Simulation summary

[r2SCAN0] Mo2S3Se (space group #1): theoretical band gap E_g = 2.23 eV [expt.: Mo2S3Se (alloy, P63/mmc): optical gap = 1.79 eV (1 layer, photoluminescence)]
[r2SCAN] Hg2AsP2Cl (space group #15): theoretical band gap E_g = 1.27 eV
[HSE06] BeZnHg4TeSe5 (space group #8): theoretical band gap E_g = 0.75 eV
[HSE06] CsCr2ZrO8 (space group #164): theoretical band gap E_g = 0.16 eV
[HSE06] La2IrS5 (space group #55): theoretical band gap E_g = 0.00 eV
[HSE06] Sr2PtAmO6 (space group #14): theoretical band gap E_g = 2.00 eV
[HSE06] BaNb2O6 (barium metaniobate) (space group #70): theoretical band gap E_g = 4.88 eV [expt.: BaNb2O6 (C2221): band gap = 3.77 eV (powder, diffuse reflectance)]
[r2SCAN] MnFeIr2 (space group P4/mmm): theoretical band gap E_g = 0.00 eV
[LDA (VWN)] L12 Fe3Pt (space group Pm-3m), +2.4% biaxial strain in the (110) plane, other dimensions held: theoretical band gap E_g = 0.00 eV
[HSE06] Cu3AsSe4 (space group #31), keeping the Cu3AsS4 lattice: theoretical band gap E_g = 0.00 eV [expt.: unstrained Cu3AsSe4 (I-42m): band gap = 0.88 eV (298 K)]
[HSE06] KSr2GaO4 (space group #63): theoretical band gap E_g = 3.86 eV
[HSE06] CaAuGe (space group #194), keeping the CaPtGe lattice: theoretical band gap E_g = 0.00 eV
[r2SCAN+rVV10] Cs3KMo2S8 (space group P-3m1): theoretical band gap E_g = 1.99 eV
[r2SCAN] La3Pt2P4 (space group #12): theoretical band gap E_g = 0.00 eV
[LDA] MgGaScSe2Te2 (space group #5), keeping the MgGaAlSe2Te2 lattice: theoretical band gap E_g = 0.97 eV
[PBEsol] Sc2In3YN6 (space group #156): theoretical band gap E_g = 1.22 eV
[HSE06] K2Ba4Sr2Cr2ZrTiRu4O24 (space group #12): theoretical band gap E_g = 2.02 eV
[r2SCAN] Er2RhSi3 (space group #194) (remark: 4f levels left out): theoretical band gap E_g = 0.00 eV
[B3LYP] KIn(TeO3)2 (space group Pnma), on the r2SCAN structure: theoretical band gap E_g = 4.55 eV
[HSE06] Na2CaHfS4 (space group #10): theoretical band gap E_g = 2.19 eV
[PBEsol] FeTlO3 (space group #148), strained +2.25% in shear between [1-100] and [11-20]: theoretical band gap E_g = 0.00 eV
[r2SCAN+rVV10] C4H7BrINS2 (space group #9), ε_[100] = -3%, uniaxial: theoretical band gap E_g = 2.84 eV
[r2SCAN] Nb14IrPt (space group Cmmm): theoretical band gap E_g = 0.00 eV
[r2SCAN+SOC] La2NBi (space group P4/nmm): theoretical band gap E_g = 0.00 eV
[HSE12+SOC] CaTaNbO6 (space group #8): theoretical band gap E_g = 5.91 eV
[HSE06+D3] COS (carbonyl sulfide) (space group #160), (10-10) in-plane biaxial strain of -1%: theoretical band gap E_g = 6.15 eV
[v2-sregTM] Pd3SeS5 (space group #146), +2% equibiaxial strain in (0001), other strain components zero: theoretical band gap E_g = 0.00 eV
[HSE12s] CaTiF6 (calcium hexafluorotitanate), (001) film, ≈8-Å-thick layer: theoretical band gap E_g = 7.62 eV
[WC] FeCo3Cd4 (space group #123): theoretical band gap E_g = 0.00 eV
[HSE06] K3LaAc2S6 (space group C2/m): theoretical band gap E_g = 3.66 eV
[HSE06] TlLaW2O8 (space group C2/c): theoretical band gap E_g = 4.61 eV
[rSCAN] chalcopyrite zinc tin arsenide (space group #122), (001) in-plane biaxial strain of +1%: theoretical band gap E_g = 0.17 eV [expt.: unstrained ZnSnAs2 (chalcopyrite, I-42d): band gap = 0.73 eV (at Γ)]